crystal, symmetry, system, experiment, method, remark, result
OsThH₆, R-3m, at 2 GPa, -, HSE06, -, volume 8.4 Å^3/atom
CrCaO₂I, C2/m, -, -, r2SCAN+U, -, formation energy -2.33 eV per atom
AuSr₂, Pnnm, -, -, r²SCAN, -, C11 33.1 GPa; C12 18.9 GPa; C13 13.5 GPa; C22 38.1 GPa; C23 18.3 GPa; C33 33.3 GPa
HfOsSi, P-62m, -, -, r²SCAN, -, optical absorption per unit volume of a small spherical particle in water between 400 and 700 nm 10 μm²/μm³; optical absorption per unit volume of a small spherical particle in water between 700 and 1350 nm 6.0 μm²/μm³
SrBeF4, P21/c, "(001) surface, ending in F over F, Sr and BeF", -, r²SCAN, -, displacement of surface fluorine atoms away from the middle of the slab -0.06 angstrom
MgCo5(P2O7)4, P-1, -, -, r2SCAN+U, -, C44 31.0 GPa; C55 19.8 GPa; C66 28.4 GPa; C14 -8.7 GPa; C15 4.7 GPa; C16 5.7 GPa
MgNbPd6, P4/mmm, -, -, r²SCAN, -, Drude plasma energy ħΩ_p 3.38 eV; √⟨v_F²⟩ 4.22 ×10⁵ m/s; ρλ 21.5 ×10⁻¹⁶ Ω m²; lowest free-carrier plasma energy 2.33 eV; ħω_p (max) 3.80 eV; ρλ product along the best axis 18.0 ×10⁻¹⁶ Ω m²
Rh₅NiV₂, I4/mmm, -, -, r²SCAN, -, orbital-resolved DOS at EF for V 3d (eV⁻¹ per V atom) 0.57; orbital-resolved DOS at EF for Ni 3d (eV⁻¹ per Ni atom) 0.68; orbital-resolved DOS at EF for Rh 4d (eV⁻¹ per Rh atom) 0.51
CaAu2Zn5, Immm, -, -, r²SCAN, -, density of states at the Fermi energy 0.36 per eV per atom
MgP2O6, C2/c, electrons, -, r2SCAN+SOC, -, Seebeck coefficient S at T = 900 K and doping concentration 1e+18 cm⁻³ -551 μV K⁻¹; Seebeck coefficient S at T = 900 K and doping concentration 1e+19 cm⁻³ -354 μV K⁻¹; Seebeck coefficient S at T = 900 K and doping concentration 1e+20 cm⁻³ -170 μV K⁻¹
ZrTaP, Pnma, -, -, r²SCAN, -, abs(CQ) for Ta 941 MHz; max. NQR freq. (Ta) 201 MHz; Vzz at the P nucleus 1.83 ×10²¹ V/m²; P-site field-gradient asymmetry parameter 0.71
MnZrSi, Pnma, -, -, r²SCAN, -, formation energy -0.77 eV per atom
delta-aluminum oxyhydroxide, Pmn2₁, -, "shear modulus 145.2 GPa (single crystal, Brillouin scattering)", r2SCAN+D4, -, modulus of elasticity in shear (isotropic) 152 GPa; orientation-averaged Young's modulus 355 GPa; isotropic Poisson ratio ν 0.169; single-crystal elastic constant C11 442 GPa; single-crystal elastic constant C12 74.6 GPa; single-crystal elastic constant C13 103 GPa
WTeSe on PdSe2, -, -, -, r2SCAN+rVV10, -, interfacial binding energy (Eb) 16.18 meV/Å^2; van der Waals gap 3.316 angstrom; interface dipole energy -0.065 eV
B2 AlPd, Pm-3m, +3.38% shear strain between [110] and [001], -, MEAM (force field), -, minimum optical phonon frequency ω_min at the Γ point (imaginary modes negative) 239.1 1/cm
Cu₃TaSe₄(110) on a Ba₃V₂O₈(01-12) substrate, -, -, -, r2SCAN+rVV10 with HSE06 band edges, -, valence-band offset (Cu₃TaSe₄ minus Ba₃V₂O₈) 2.21 eV; conduction-band offset (Cu₃TaSe₄ minus Ba₃V₂O₈) -0.73 eV
TaCu₂LiSeS₃, Cm, -, -, GGA-PBEsol, doubtful, mh* (harmonic average over directions) 0.791 mₑ
CH2O2·HF, Pnma, -, -, r2SCAN+rVV10, -, formation energy -1.16 eV per atom
La3Ga3Ge, Imm2, "(010) surface, 6.6 Å film", -, GGA-PBEsol, -, surface energy per unit area 1.24 J/m^2
CaIrZn11, C2/m, -, -, r²SCAN, -, Fermi-level density of states g(EF) in the presence of SOC 0.36 per eV per atom; SOC-corrected cohesive energy 2.11 eV per atom
CaBaGeS₄, P2₁/m, electrons in the conduction band, -, HSE06+SOC, -, highest power factor normalised by the relaxation time at room temperature with a Seebeck coefficient of magnitude no less than 100 microvolts per K 5.5 ×10¹⁰ W/(m K² s)
Al₄RhRu₃, P4/mmm, -, -, r²SCAN, -, R(450 nm) 39 %; R(550 nm) 34 %; R(633 nm) 43 %; R(650 nm) 48 %
In₂Ca₂O₅, Ima2, -, -, r²SCAN, -, maximum polar-mode LO frequency ωLO 670 1/cm
MnNa₆Te₄, P6₃mc, -, -, r2SCAN+rVV10, -, density of states effective mass for electrons 0.34 mₑ; effective conduction band density of states (300 K) 5e+18 per cm³; CB1–CB2 separation within the CBM spin channel 0.19 eV; mh 1.7 mₑ; effective hole mass for density of states calculations 1.8 mₑ; 300 K effective density of valence-band states NV 6e+19 per cm³